Experimental results

compound & method & cell volume [Å³] \\
\hline
SmOBr (P4/nmm, 6 atoms per cell) & experiment & 123.4 \\
C9H6DyO7 (P-1, Z = 2, 293 K, diffraction) & experiment & 506.1 \\